## CoMoZn$_2$ (space group #99)
DFT-r2SCAN results
calculated band gap E$_g$: 0.00 eV

## Ag$_2$F$_4$Mg (space group #139)
DFT-HSE06 results
calculated band gap E$_g$: 3.42 eV

## Ag$_2$In$_2$Mo$_9$Se$_{11}$ (space group #15)
DFT-HSE06 results
calculated band gap E$_g$: 1.36 eV

## MoOs$_3$ (space group #59), +0.75% biaxial strain in the (100) plane
DFT-HSE06 results
calculated band gap E$_g$: 0.00 eV

## Pd2Au2Al (space group I4/mmm)
DFT-r2SCAN results
calculated band gap E$_g$: 0.00 eV

## Sr3Fe2O5 (space group Cmmm)
r2SCAN+U results
calculated band gap E$_g$: 1.44 eV

## BaPu(PO4)2 (space group C2/m)
DFT-HSE06 results
calculated band gap E$_g$: 3.06 eV

## Lu$_2$OS$_2$ (space group #14), at 7.5 GPa
DFT-HSE06 results
calculated band gap E$_g$: 3.66 eV

## Ba6PTe2I3 (space group C2/m)
DFT-HSE06 results
calculated band gap E$_g$: 0.00 eV

## Al$_4$CuLi (space group #139)
DFT-r2SCAN results
calculated band gap E$_g$: 0.00 eV

## S$_5$SeV$_2$Zr (space group #8)
HSE12 results
calculated band gap E$_g$: 0.00 eV

## CdCl$_5$KTl$_2$ (space group #71)
r2SCAN+rVV10 results
calculated band gap E$_g$: 3.48 eV

## K2PbHgO4 (space group P2/m)
DFT-HSE06 results
calculated band gap E$_g$: 1.35 eV

## Br$_5$I$_2$Pb$_2$Rb$_3$ (space group #139)
DFT-HSE06 results
calculated band gap E$_g$: 2.51 eV

## CaS$_2$Sc (space group #194)
DFT-HSE06 results
calculated band gap E$_g$: 0.00 eV

## Ti3Si5C8 (space group P3m1)
DFT-HSE06 results
calculated band gap E$_g$: 1.79 eV

## Rh3(AsO4)(PO4)2 (space group Cmcm)
DFT-HSE06 results
calculated band gap E$_g$: 2.40 eV

## AlB$_2$InO$_6$ (space group #148)
DD-RSH-CAM with spin-orbit coupling results
calculated band gap E$_g$: 7.88 eV

## tungsten hemiboride (space group #140), at 6 GPa
DFT (LDA) results
calculated band gap E$_g$: 0.00 eV
expt.: W2B (I4/mcm) at ambient pressure: band gap 0 eV (a metal, no gap)

## NTi$_3$Tl (space group #221)
DFT-r2SCAN results
calculated band gap E$_g$: 0.00 eV

## In$_5$Sc$_6$Zn (space group #65)
DFT-r2SCAN results
calculated band gap E$_g$: 0.00 eV

## TiWO5 (space group P-1)
r2SCAN+U results
calculated band gap E$_g$: 2.77 eV

## HfPtS$_6$Ti (space group #8)
DFT-HSE06 results
calculated band gap E$_g$: 1.51 eV

## Ge$_3$Si$_5$V$_2$W$_2$ (space group #99)
DFT-r2SCAN results
calculated band gap E$_g$: 0.00 eV

## hexagonal diamond elemental silicon, +2% biaxial strain in the (11-20) plane
GW (G0W0@r2SCAN) results
calculated band gap E$_g$: 0.92 eV
expt.: unstrained Si (4-layer polytype, P63/mmc): band gap 1.2 eV (optical transmission)

## Pb2GaNbO6 (space group Fm-3m)
MS0 results
calculated band gap E$_g$: 2.98 eV

## Au$_2$O$_4$Ra (space group #88)
DFT-HSE06 results
calculated band gap E$_g$: 3.03 eV

## Sr5P3F (space group P63/mcm)
DFT-HSE06 results
calculated band gap E$_g$: 1.51 eV

## FeMn$_2$O$_6$Ta (space group #146)
DFT-HSE06 results
calculated band gap E$_g$: 2.83 eV

## Cl$_3$CuFK$_2$ (space group #38)
DFT-HSE06 results
calculated band gap E$_g$: 3.14 eV

## Br$_2$LiO$_4$Sb$_3$ (space group #38), on the lattice of LiSb3O4Cl2
DD-RSH-CAM results
calculated band gap E$_g$: 2.78 eV

## potassium fluoride (space group #225)
LAK results
calculated band gap E$_g$: 6.74 eV
expt.: band gap 11.0 eV